Simulation summary

Nb2Pd3Se8 (No. 55), palladium interstitial / r²SCAN with HSE06 band edges (remark: further charges may be stable) / (+1/0) thermodynamic transition level above the valence band edge: 0.19 eV / (+1/0) thermodynamic transition level below the conduction band edge: 0.81 eV
Ta2IrB2 (Immm) / r²SCAN / Ta 5d contribution to N(EF) in states per eV per Ta atom: 0.61 / Ir 5d contribution to N(EF) in states per eV per Ir atom: 0.62 / B 2p contribution to N(EF) in states per eV per B atom: 0.099
lithium peroxide (LiO) (No. 12) / GGA-PBEsol (remark: without LO-TO splitting) / ω_max(Γ): 874 cm⁻¹ [lab value: LiO (P63/mmc): highest zone-centre phonon 790 cm⁻¹ (powder, Raman)]
HoCrB4 (Pbam) / r²SCAN / average Bader charge of Ho: 1.67 e / average Bader charge of Cr: 0.90 e / average Bader charge of B: -0.64 e
NiPd3Ga4 (No. 146) / r²SCAN / ħω_p: 4.13 eV / rms Fermi velocity ⟨v_F²⟩^(1/2): 5.72 ×10⁵ m/s / product of electrical resistivity ρ and carrier mean free path λ: 17.2 ×10⁻¹⁶ Ω m² / plasma frequency along the direction where it is lowest: 4.06 eV / largest principal plasma frequency: 4.27 eV / ρλ along the most favorable axis: 16.4 ×10⁻¹⁶ Ω m²
ZnGeF6 (P-31c) / r²SCAN / centroid of the Zn-projected phonon DOS: 184 cm⁻¹ / centroid of the Ge-projected phonon DOS: 314 cm⁻¹ / centroid of the F-projected phonon DOS: 340 cm⁻¹
Si7GeSn6 (No. 44), neutral tin antisite on the silicon site (site 5 of 7), 28-atom supercell, elemental reference states / HSE (remark: doubtful: it includes the strain energy of another functional's geometry) / E_f: 0.08 eV
IrCuZn2 (No. 123), (100) facet, terminated by half a layer of CuZn, with IrZn beneath / r²SCAN / surface energy σ: 1.87 J/m²
Li2InSbI6 (R-3) / r²SCAN+rVV10 / distance to the convex hull: 72 meV/atom / cohesive energy: 2.51 eV per atom / mass density: 4.46 g/cm^3 / heat of formation with spin-orbit effects included: -0.753 eV per atom
Ca3B2N4 (No. 58), carbon-on-nitrogen substitution, Wyckoff site 4g, x = 0.08, y = 0.75, z = 0 / r²SCAN with HSE06 band edges / no-phonon line energy for electron trapping by the defect in charge state 0: 2.17 eV / reorganization energy for electron capture by the q = 0 defect: 0.72 eV / average phonon energy ⟨ħω⟩ for electron trapping at a defect of charge 0: 79 meV / Huang–Rhys factor S (lower bound, electron capture, q = 0): 9.1 / classical electron capture barrier for charge state 0: 0.73 eV / Eem (radiative e⁻ capture, initial charge 0): 1.45 eV
Y2NCl3 (No. 60), temperature: 300 K / r²SCAN / median free path ℓ of the phonons that carry heat: 4.0 nm / median group velocity of heat-carrying phonons: 2.3 km/s / median τph (heat carriers): 1.8 ps
1T-chromium disulfide / r²SCAN+rVV10 / net spin moment: 0.71 μB/atom
Ca2Pd3CuAl4 (P-4m2) / r²SCAN / density of states at the Fermi level: 0.46 per eV per atom
CaGdCuS3 (Cmcm) / r²SCAN / distance to the convex hull: 8 meV/atom / cohesive energy: 5.02 eV per atom / mass density: 4.71 g/cm^3
rhombohedral Te4O9(0001) with a monoclinic MoO2(010) overlayer / r²SCAN+rVV10 / shortest interfacial contact distance: 2.79 angstrom / interfacial dipole energy: 0.970 eV
Mn2RhSe4 (No. 8), temperature: 600 K / r²SCAN / median free path ℓ of the phonons that carry heat: 5.5 nm / median group velocity of heat-carrying phonons: 1.9 km/s / median τph (heat carriers): 2.7 ps
La2GeTe (No. 160) / r²SCAN+rVV10 / distance to the convex hull: 70 meV/atom / cohesive energy: 5.18 eV per atom / mass density: 6.04 g/cm^3 / heat of formation with spin-orbit effects included: -1.423 eV per atom
NaAgSnI4 (No. 74), Mössbauer signal from 119Sn nuclei / r²SCAN+rVV10 / isomer shift at Sn nuclei (CaSnO3 or SnO2 standard): 4.06 mm/s / nuclear quadrupole splitting of Sn: 0.26 mm/s / electric field gradient Vzz at Sn: -3.08 ×10²¹ V/m² / EFG asymmetry (Sn): 0.35
Rb3Ce2InSe6 (No. 12) / r²SCAN+rVV10 / distance to the convex hull: 61 meV/atom / cohesive energy: 4.16 eV per atom / mass density: 4.94 g/cm^3
Cs3Pu3SbS8 (No. 166) / r²SCAN+rVV10 / nearest-neighbour Pu–S distance: 2.76 angstrom / nearest-neighbour Sb–S distance: 2.76 angstrom / nearest-neighbour Cs–S distance: 3.48 angstrom
Sc2TiSnC (No. 123) / r²SCAN (remark: metallic, and in good metals electrons carry most of the heat) / Pugh ratio (K/G): 1.35 / vl: 6.70 km/s / shear sound velocity: 4.09 km/s / Debye sound velocity vD: 4.52 km/s / Debye characteristic temperature: 518 K / κph,min: 1.2 W/m-K
ordered CsScTe0.5Se1.5 (No. 156) / r²SCAN+rVV10 / electric field gradient Vzz at Te: 0.42 ×10²¹ V/m² / EFG asymmetry (Te): 0.00
Cs2LiScCl6 (No. 225) / r²SCAN + spin-orbit coupling / valence-band spin splitting: 0.00 meV / spin-splitting coefficient αVB: 0.00 eV Å / split-off gap in the conduction band: 0.017 eV / spin-orbit-induced spin splitting in the conduction band: 0.00 meV / conduction-band spin-splitting coefficient α: 0.00 eV Å
LiMg7Fe6Te14 (No. 147) / r²SCAN / mean atomic volume: 24.5 Å³ per atom